Simulation summary

At the r2SCAN level, InZnPTe [R3m] shows a maximum phonon frequency at Γ (simulation cell) of 335.7 cm-1.

According to r2SCAN shifted to the HSE06 gap, strontium bismuth osmium oxide (Sr2BiOsO6) [C2/m] has a n (λ = 589 nm, E at 13° to c) of 2.72, a refractive index along the b axis at 589 nm of 2.72 and an index of refraction at 589 nm along a principal axis tilted 47° from a of 2.89.

According to LAK, chromium monoboride (CrB) [Cmcm] has a volume of 8.6 Å3/atom. As measured, CrB (Cmcm) has a volume of 8.50 Å³/atom (diffraction).

According to r2SCAN, strontium silver aluminum germanide (Sr3AgAl3Ge2) [P-62m] has a C11 of 86.3 GPa, a C12 of 32.9 GPa, a C13 of 31.4 GPa, a C33 of 120 GPa and a C44 of 53.7 GPa.